Calculated properties

## B2 nickel monoaluminide in Pm-3m, #221, uniaxial [110] strain of -2%
PET-MAD-S 1.6 (machine-learned potential) results
average volume per atom: 11.6 Å^3/atom
experiment: unstrained NiAl (Pm-3m): volume 11.96 Å³/atom (diffraction)

## Al3FeSc2 in R-3m, #166
r²SCAN results
density of states at the Fermi level: 0.75 per eV per atom

## Y3FeMg5 in P-62m, on the lattice of Y3FeIn5
PBEsol+DMFT results
max. long-lived d moment (PM state): 1.780 μ_B
maximum instantaneous local moment of a d shell: 2.220 μ_B
quasiparticle mass enhancement: 2.204

## PuAuBaTe3 in Cmcm, #63
r²SCAN+rVV10 shifted to the HSE06 gap results
calculated onset–gap separation (E_onset − E_gap): 0.56 eV
threshold energy for direct absorption of 10 per micrometer: 1.97 eV
absorption coefficient at 589 nm from direct transitions: 10 per μm
limiting efficiency of a 0.5-micrometre-thick solar cell based on the direct absorption spectrum: 18.7 %

## Y3MgO in Pm-3m, #221
HSE results
lowest q = 0 optical phonon frequency ν_opt (minus sign if imaginary): 134.3 cm⁻¹

## film of P41212 Ti5Si4 (001) on Pm-3m BaZrO3 (100)
r²SCAN+rVV10 results
shortest interatomic distance across the interface: 1.87 Å
interfacial dipole: 0.859 eV

## HgCu2SiO4 in Pmn21, #31
PBEsol+D3(BJ) results
remark: doubtful: it includes the strain energy of another functional's geometry
E_form: -1.23 eV/atom

## PtRhO4 in P2/m
r²SCAN results
compression modulus: 230 GPa

## Sn6Ag6Y in Immm, #71
r²SCAN results
hyperbolic window width: 0.00 eV
interband ε_2 averaged over 800–2500 nm: 55

## PtCu2Y2Ba3O10 in C2/m, #12
r²SCAN results
average electron effective mass: 26.00 mₑ

## MnF2·2H2O in C2/m, #12
r²SCAN+U+rVV10 results
b-axis hole effective mass: 9.7 mₑ
hole effective mass along [001]: 12 mₑ

## Bi2PdCa6 in P-62m, #189
r²SCAN+rVV10 results
magnetization M: 0.08 μB/atom

## indium monosulfide (InS) in Immm, #71
r²SCAN+rVV10 results
m*_DOS (electrons): 0.52 mₑ
effective density of states in the conduction band at 300 K: 9.3e+18 cm⁻³
energy of the next conduction band above the lowest one: 1.67 eV
hole effective mass m_h*: 0.50 mₑ
valence-band density-of-states effective mass: 3.5 mₑ
effective density of states for holes at T = 300 K: 1.6e+20 cm⁻³

## Rh2MnSeO8 in P2/m, #10
MACE-MPA-0 (machine-learned potential) results
remark: doubtful
compression modulus: 137 GPa

## PbZnCdO4 in Imma, #74
GGA-PBEsol results
E_form: -1.08 eV/atom

## ZnRhCoY2 in Imm2, #44
r²SCAN results
Y-site V_zz: -5.58 ×10²¹ V/m²
Y-site field-gradient asymmetry parameter: 0.77
Co-site V_zz: 3.26 ×10²¹ V/m²
Co-site field-gradient asymmetry parameter: 0.20
magnitude of C_Q(Co): 33.1 MHz
max. NQR freq. (Co): 7.06 MHz

## P6/mmm SrAg5 (10-10)/F-43m InP (100) stack
r²SCAN+rVV10 with HSE06 band edges results
remark: this method failed a lab check: a barrier's change between two metals on one substrate
barrier height Φ_Bn: 0.229 eV
barrier height Φ_Bp: 1.15 eV

## Pt3FeSc2Si4 in P-4m2, #115
r²SCAN results
plasma energy ħω_p: 2.77 eV
rms Fermi velocity ⟨v_F²⟩^(1/2): 3.11 ×10⁵ m/s
bulk resistivity × electron mean free path: 21.5 ×10⁻¹⁶ Ω m²
lowest Drude plasma frequency: 1.89 eV
maximum plasma frequency: 3.12 eV
product of resistivity and electron mean free path along the most favourable axis: 17.3 ×10⁻¹⁶ Ω m²

## P-4m2 CdZnTe2 (100) [zincblende (110)]/F-43m CdTe (110) interface
HSE results
remark: not checked against measurements
band offset VBM(CdZnTe2) − VBM(CdTe): 0.07 eV
band offset CBM(CdZnTe2) − CBM(CdTe): 0.31 eV

## C3H9Cl2PPt in P21/c, #14
r²SCAN+rVV10 results
calculated E_g^dir: 2.94 eV
calculated SOC-corrected band gap: 2.76 eV

## Cmcm Y3Ge4(001) on Amm2 BaTiO3(010)
r²SCAN+rVV10 with HSE06 band edges results
remark: this method failed a lab check: a barrier's change between two metals on one substrate
barrier height Φ_Bn: 0.111 eV
barrier height Φ_Bp: 3.40 eV

## Tl2AgBiF6 in C2/m
r²SCAN results
Tl-site V_zz: -4.51 ×10²¹ V/m²
Tl-site field-gradient asymmetry parameter: 0.60
Ag-site V_zz: 4.62 ×10²¹ V/m²
Ag-site field-gradient asymmetry parameter: 0.11
Bi-site V_zz: -6.22 ×10²¹ V/m²
Bi-site field-gradient asymmetry parameter: 0.36

## ordered In0.2Ga0.8Sb in R3m, #160
HSE06 with spin–orbit coupling results
Seebeck coefficient at zero doping and T = 300 K: -312 uV/K
Seebeck coefficient at zero doping and T = 600 K: -196 uV/K
Seebeck coefficient at zero doping and T = 900 K: -190 uV/K

## Co2MgF6 in R3, #146
r²SCAN+U results
energy above the convex hull: 90 meV/atom
density: 3.87 g/cm^3

## AlGaS2Se(010) surface in Cm, #8, film thickness 11.2 Å
MS-PBEl results
surface ionization potential: 6.15 eV

## FeRh6Ga in C2/m
r²SCAN results
elastic modulus c44: 134 GPa
elastic modulus c55: 97.5 GPa
elastic modulus c66: 145 GPa
elastic modulus c15: -26.6 GPa
elastic modulus c25: -6.2 GPa
elastic modulus c35: 36.9 GPa

## SrCaZnSb2 in Cmc21, (010) surface, ending in Sr over Sb
r²SCAN+rVV10 results
calculated E_g(surface): 0.40 eV

## Nb5ZrC5 in C2/m, #12
r²SCAN results
mean Zr Bader volume: 10.6 Å^3
mean Nb Bader volume: 13.2 Å^3
mean C Bader volume: 12.1 Å^3

## AgCu2Zn in P4/mmm, #123
GGA-PBEsol results
lowest q = 0 optical phonon frequency ν_opt (minus sign if imaginary): 117.5 cm⁻¹

## film of Fm-3m Au (111) on R-3m KTbS2 (0001), lattice match 3
r²SCAN+rVV10 results
remark: this method failed a lab check: work of separation
work of separation per unit area: 0.416 J/m2

## Al4Gd4O11 in Pm, #6, for T = 300 K
r²SCAN results
phonon frequency below which 50% of the heat is carried: 61 cm⁻¹
phonon frequency below which 90% of the heat is carried: 294 cm⁻¹

## C12H6Li2O4 in P21/c
r²SCAN+rVV10 results
elastic modulus c11: 148 GPa
elastic modulus c12: 43.1 GPa
elastic modulus c13: 34.0 GPa
elastic modulus c22: 60.9 GPa
elastic modulus c23: 25.0 GPa
elastic modulus c33: 26.4 GPa